According to r2SCAN, HfMnGe [P-62m, No. 189] has a formation energy of -0.6 eV/atom. At the GAM level, chalcopyrite ZnSiP2 [I-42d] shows a formation energy of -0.2 eV/atom. Measurements on ZnSiP2 (I-42d) find a formation enthalpy of -123.9 kJ/mol. According to MACE-MPA-0+D3(BJ) (machine-learned potential), NbTeSeI2 [C2/m] has a formation energy of -0.7 eV/atom. According to r2SCAN, BaMnO3 [P63mc, No. 186] has a formation energy of -2.6 eV/atom. At the rev-vdW-DF2 level, demicheleite-(I) (BiSI) [Pnma] shows a formation energy of -0.4 eV/atom. Experiment gives it a formation enthalpy of -121.7 kJ/mol (powder, 298 K, EMF of concentration cells). According to r2SCAN, SrPd2Ge [Pnma, No. 62] has a formation energy of -0.7 eV/atom. According to r2SCAN+rVV10, NaUCl6 [R3, No. 146] has a formation energy of -2.0 eV/atom. At the HSE06 level, BaSrSn2O4 [Pmm2, No. 25] shows a formation energy of -2.0 eV/atom.